Task: estimate the r²SCAN result for Bi₂(SO₄)₃ (space group R3̄, rhombohedral).
Answer: V/N 16.9 Å³/atom

Task: estimate the TASK result for K₂AuCuSe₂ (space group C2/m, monoclinic).
Answer: average electron effective mass 0.46 m₀

Task: estimate the r²SCAN+rVV10 result for Ge₂AsTe₃ (space group Immm, orthorhombic).
Answer: ε′(633 nm) -38 and ε″(633 nm) 28

Task: estimate the PET-MAD-S 1.6 (machine-learned potential) result for LaAgCuZn₃ (space group P6̄m2, hexagonal).
Answer: c44 43.01 GPa, polycrystalline Poisson's ratio ν (Hill average) 0.310, polycrystalline P-wave velocity 4.136 km s⁻¹, isotropic aggregate V_S 2.170 km s⁻¹ and θ_D from the mean sound velocity 276.9 K

Q: What does r²SCAN+rVV10 with HSE06 band edges give for the Al vacancy (V_Al) in ordered In₀.₈₇₅Al₀.₁₂₅P (space group F4̄3m, cubic) (in the growth that favours it most) (remark: further charges may be stable)?
A: The ΔH_f (E_F = E_VBM + E_g/2) is 2.47 eV.

Task: estimate the PBEsol result for ceria (CeO₂) (space group Fm3̄m, cubic) (-1.6% biaxial strain in the (001) plane).
Answer: lowest optical-branch frequency at the BZ center (negative for an imaginary mode) 295.8 cm^-1, average lattice thermal conductivity at 300 K 19.96 W/m·K, lattice thermal conductivity perpendicular to the c axis at 300 K 20.12 W/m·K, lattice contribution to the c-axis thermal conductivity at 300 K 19.62 W/m·K and lattice thermal conductivity (κ_xx + κ_yy + κ_zz)/3 at 300 K with one isotope per element 20.00 W/m·K
In experiments on unstrained CeO2 (Fm-3m), the thermal conductivity is 11.7 W/(m K) (320 K, sample density 6.20 g/cm3), the thermal conductivity is 14.1 W/(m K) (polycrystal, 95% dense, 295 K) and the thermal conductivity is 12.1 W/(m K) (typical insulator ceramic).

Q: What does PBEsol give for Ti4AlAsN2 (space group P-6m2)?
A: The K_0 is 172 GPa.

Q: What does PBEsol give for the (110) surface of Pt2Ni3B2 (space group C2/m) (8.4 Å film)?
A: The density of states N(E) averaged over approximately E_F ± 0.2 eV is 0.647 states/eV per atom.

Q: What does PBEsol give for Zn2BN2Cl (space group C2/c)?
A: The V/N is 13.8 Å³/atom.

Q: What does r²SCAN give for the (1 1 0) surface of ordered PbHf₀.₂₅Ti₀.₇₅O₃ (space group I4mm, tetragonal)?
A: The specific surface energy is 1.13 J m⁻².

Task: estimate the r²SCAN+rVV10 result for rhombohedral Ba₂NF(101̄4) on a tetragonal In₂S₃(001) substrate.
Answer: work of separation 1.14 J m⁻² and smallest cross-interface atomic separation 2.26 Å

Task: estimate the r²SCAN+rVV10 with HSE06 band edges result for a cubic CaO(100)/orthorhombic LiC(101) stack.
Answer: band offset VBM(CaO) − VBM(LiC) 0.557 eV and band offset CBM(CaO) − CBM(LiC) 1.23 eV

Task: estimate the r²SCAN result for orthorhombic BaPbO₃.
Answer: K_0 117 GPa

Q: What does r²SCAN give for the (0 5 1) surface of Pb₃Ce₄Zr₃O₂₀ (space group Pmm2, orthorhombic)?
A: The specific surface energy is 0.93 J m⁻².

Task: estimate the r²SCAN result for Sn₃Si₂Ge (space group Imm2, orthorhombic).
Answer: lowest optical-branch frequency at the BZ center (negative for an imaginary mode) 64.40 cm^-1

Q: What does r²SCAN+rVV10 give for MgSnAsP (space group Cc, monoclinic) (at 600 K)?
A: The κ_L,a is 5.7 W/m·K, the lattice thermal conductivity along the b axis is 5.1 W/m·K and the LTC along the c-axis is 6.4 W/m·K.

Q: What does r²SCAN+rVV10 with HSE06 band edges give for a cubic SrF₂(110)/cubic InP(100) stack, lattice match 4?
A: The band offset VBM(SrF₂) − VBM(InP) is -5.29 eV and the band offset CBM(SrF₂) − CBM(InP) is 2.40 eV.
In experiments on the interface of SrF2 with InP, the valence band offset is 6.4 eV (in size, (001) face, photoemission) and the conduction band offset is 3.46 eV (in size, (001) face, photoemission).

Q: What does r²SCAN give for CsRbTcF₆ (space group P3̄1c, trigonal)?
A: The Weiss temperature θ_W is -0.31 K.

Q: What does HSE06 give for YAu₂(SO₄)₄ (space group C2/m, monoclinic)?
A: The calculated smallest direct band-gap energy E_g,dir is 2.08 eV and the calculated E_gap with SO coupling is 1.94 eV.

Q: What does r²SCAN with HSE06 band edges give for a native Zn interstitial (Znᵢ) in ordered Mg₀.₇₅Zn₀.₂₅O (space group P4/mmm, tetragonal) (remark: further charges may be stable)?
A: The zero-phonon energy for hole capture at a centre of charge +1 is 3.72 eV, the Franck–Condon shift for hole capture at charge +1 is 0.85 eV, the mean phonon energy ħω for hole capture at q = +1 is 74 meV, the S (Huang–Rhys, lower bound) for h⁺ capture at q = +1 is 11.5, the classical hole capture barrier (q = +1) is 2.43 eV and the emission peak energy for radiative hole capture in charge state +1 is 2.87 eV.

Q: What does PET-OMat-S (machine-learned potential) give for TiPdGe (space group P6̄2m, hexagonal) (+1% uniaxial strain along [1-100])?
A: The V/N is 15.9 Å³/atom.
In the lab, unstrained TiPdGe (P-62m) shows a volume of 15.52 Å³/atom (293 K, diffraction).

Task: estimate the r²SCAN result for NaBi5Nb4O18 (space group Cm).
Answer: principal EFG component V_zz at the Na site -0.51 ×10²¹ V/m², quadrupole asymmetry parameter for sodium 0.32, Na quadrupolar coupling constant C_Q (absolute value) 1.28 MHz and frequency of the uppermost Na NQR line 0.649 MHz

Task: estimate the PBEsol result for the (1 0 0) surface of SmRu₂Si₂ (space group I4/mmm, tetragonal) (4.2 Å film).
Answer: density of states N(E) averaged over approximately E_F ± 0.2 eV 2.324 states/eV per atom, spin polarisation in the vicinity of the Fermi level 70.01 % and maximum local spin moment 5.427 Bohr magnetons

Q: What does r²SCAN+rVV10 give for C₄H₁₀Cl₂N₂NiO₂ (space group P2₁/c, monoclinic)?
A: The principal EFG component V_zz at the Cl site is 6.70 ×10²¹ V/m², the quadrupole asymmetry parameter for chlorine is 0.19, the Cl quadrupolar coupling constant C_Q (absolute value) is 13.2 MHz and the frequency of the uppermost Cl NQR line is 6.66 MHz.

Task: estimate the PET-OMAD-S (machine-learned potential) result for Rb₄CuAgP₂ (space group Amm2, orthorhombic) (2 + 2 superlattice).
Answer: formation energy from the elements -0.29 eV atom⁻¹

Task: estimate the r²SCAN result for NbPtSi (space group Pnma, orthorhombic).
Answer: per-atom electron population of the occupied Nb(4d) states 4.4, E_F-referenced center of mass of the occupied Nb 4d partial DOS -2.83 eV, per-atom electron population of the occupied Pt(5d) states 8.9, E_F-referenced center of mass of the occupied Pt 5d partial DOS -4.95 eV, per-atom electron population of the occupied Si(3p) states 2.9 and E_F-referenced center of mass of the occupied Si 3p partial DOS -4.81 eV

Q: What does HSE06 give for Cu₂GeSe₃ (space group P31m, trigonal)?
A: The calculated E_g is 0.00 eV.
In experiments on Cu2GeSe3 (Imm2), the band gap is 0.78 eV (direct).

Q: What does vdW-DF3-opt1 give for the (101) surface of Ba3Sr4 (space group I4/mmm) (4.7 Å film) (remark: doubtful: it includes the strain energy of another functional's geometry)?
A: The specific surface energy is 0.43 J m⁻².

Q: What does r²SCAN give for Y₂Co₄InGe₃ (space group P4̄m2, tetragonal)?
A: The plasma energy ħω_p is 2.04 eV, the √⟨v_F²⟩ is 2.19 ×10⁵ m/s, the electrical resistivity times electron MFP is 28.0 ×10⁻¹⁶ Ω m², the ħω_p,min is 1.49 eV, the Drude plasma energy (maximum over directions) is 2.27 eV and the ρλ product along the best axis is 23.3 ×10⁻¹⁶ Ω m².

Task: estimate the r²SCAN result for Ba4MgAg (space group P4/mmm).
Answer: logarithmic volume derivative of the magnetic moment 1.47

Task: estimate the r²SCAN+U result for the (0 1 0) surface of MgFeF₄ (space group Cmmm, orthorhombic) (top layer F, then MgFeF₂, from the bulk band edges).
Answer: surface IP 6.16 eV

Q: What does r²SCAN give for Ba₂Sr₂Ca₁₅ (space group R3̄m, rhombohedral)?
A: The formation energy from the elements is 0.07 eV atom⁻¹.